Within PBEsol, harmonic, tetragonal Au2NdSi2 (I4/mmm) is found to have a vibrational entropy at 298 K (PBEsol) of 186.0 J/(mol K), a min ωph(q) over cell-doubling q (PBEsol, < 0 if imaginary) of 52 cm^-1, a GGA-PBEsol frequency of the top Gamma-point phonon excluding the LO shift of 445 cm^-1, a PBEsol mean phonon frequency ⟨ω⟩ of 166 cm^-1, a ZPE (PBEsol) of 30.9 meV/atom and an upper bound over lower bound of the lowest phononic bandgap from DFT-PBEsol (taken as 1 without a gap) of 1.73. orthorhombic CuLa2KSeS3 (Cmcm) (element: K) was studied in PBEsol, harmonic, where its upper bound over lower bound of the lowest phononic bandgap from DFT-PBEsol (taken as 1 without a gap) equals 1, its ZPE (PBEsol) equals 28.1 meV/atom, its vibrational entropy at 298 K (PBEsol) equals 297.6 J/(mol K), its average K vibrational frequency (PBEsol) equals 87 cm^-1, its potassium mean force constant ⟨F⟩ calculated with PBEsol equals 19 N/m and its 1D u_rms (K, 0 K, PBEsol) equals 0.0723 Å. Zr3Mo2Al3B (P63/mcm) was studied in PBEsol, quasi-harmonic to first order, at constant pressure, with the electrons' part, if any, where its constant-pressure heat capacity at room temperature calculated with PBEsol equals 201.6 J/(mol K). Within PBEsol, cubic Cr3Ge (Pm-3n) is found to have a minimum optical phonon frequency ω_min at the Γ point (imaginary modes negative) of 161.1 cm^-1, an average linear thermal expansion coefficient at room temperature of 7.203 ppm/K, a Grüneisen coefficient at a temperature of 300 K of 1.708, a constant-pressure heat capacity at room temperature of 91.12 J/(mol K) and a 298.15 K entropy of 92.92 J/(mol K). zircon-type ScPO4 was studied in r2SCAN, quasi-harmonic to first order, at constant pressure, with the electrons' part, if any, where its heat capacity at constant pressure at room temperature (r2SCAN) equals 97.2 J/(mol K). When ScPO4 (I41/amd) is measured, the heat capacity is 93.05 J/(mol K) (298 K). Within PBEsol with the coupling to phonons, cubic Bi2Pd (Fm-3m) is found to have a linear specific heat coefficient of 3.30 mJ/(mol K²). Experimentally, Bi2Pd (I4/mmm) has a Sommerfeld coefficient of 7.38 mJ/(mol K²) (at a low temperature, by relaxation calorimetry, on a single crystal). Within PBEsol, sulvanite NbCu3Te4 is found to have a minimum optical phonon frequency ω_min at the Γ point (imaginary modes negative) of 65.31 cm^-1, an average linear thermal expansion coefficient at room temperature of 11.91 ppm/K, a Grüneisen coefficient at a temperature of 300 K of 0.825, a constant-pressure heat capacity at room temperature of 192.56 J/(mol K) and a 298.15 K entropy of 310.88 J/(mol K). orthorhombic Pd3YLu2As3 (Amm2) was studied in a learned potential, quasi-harmonic to first order, at constant pressure, on a structure that the potential relaxed and DFT didn't, where its heat capacity at constant pressure at 300 K by a learned potential equals 221.4 J/(mol K). hexagonal Mo3InTe3 (P63/m) (element: Te) was studied in a learned potential, harmonic, at constant volume, on a structure that the potential relaxed and DFT didn't, where its lattice specific heat Cv at 298 K (harmonic phonons, ML potential) equals 165.9 J/(mol K). Within PET-OMAD-S (machine-learned potential), CsRb3H4 (Pm-3m) (remark: doubtful) is found to have an average linear thermal expansion coefficient at room temperature of 44.56 ppm/K, a Grüneisen coefficient at a temperature of 300 K of 1.008, a constant-pressure heat capacity at room temperature of 163.52 J/(mol K) and a 298.15 K entropy of 272.40 J/(mol K). α-AlH3 (pressure: 4.5 GPa) was studied in LDA, where its minimum optical phonon frequency ω_min at the Γ point (imaginary modes negative) equals 285.1 cm^-1, its average linear thermal expansion coefficient at room temperature equals 5.355 ppm/K, its α⊥c(300 K) equals 5.950 ppm/K, its linear expansion coefficient α∥c at room temperature equals 4.166 ppm/K, its Grüneisen coefficient at a temperature of 300 K equals 0.454 and its constant-pressure heat capacity at room temperature equals 37.764 J/(mol K). Experimentally, AlH3 (R-3c) at ambient pressure has a heat capacity of 40.2 J/(mol K) (single crystal, 298 K). Within PBEsol, tetragonal TaAs2 (I4/mmm) is found to have a minimum optical phonon frequency ω_min at the Γ point (imaginary modes negative) of 166.1 cm^-1, an average linear thermal expansion coefficient at room temperature of 10.90 ppm/K, an α⊥c(300 K) of 10.71 ppm/K, a linear expansion coefficient α∥c at room temperature of 11.27 ppm/K, a Grüneisen coefficient at a temperature of 300 K of 2.138 and a constant-pressure heat capacity at room temperature of 73.83 J/(mol K). Within PBEsol, rhombohedral Ga4P3As (R3m) is found to have a 298.15 K entropy of 221.44 J/(mol K). orthorhombic B3PN2 (Imm2) was studied in PBEsol, where its average linear thermal expansion coefficient at room temperature equals 2.728 ppm/K, its Grüneisen coefficient at a temperature of 300 K equals 0.888, its constant-pressure heat capacity at room temperature equals 69.06 J/(mol K) and its 298.15 K entropy equals 36.492 J/(mol K). tetragonal Tl3Hg4Pd2Pr (I4/mmm) was studied in PBEsol, quasi-harmonic to first order, at constant pressure, with the electrons' part, if any, where its constant-pressure heat capacity at room temperature calculated with PBEsol equals 257 J/(mol K). trigonal BiLi2Se2Br (P-3m1) was studied in PBEsol, quasi-harmonic to first order, at constant pressure, with the electrons' part, if any, where its constant-pressure heat capacity at room temperature calculated with PBEsol equals 154.2 J/(mol K).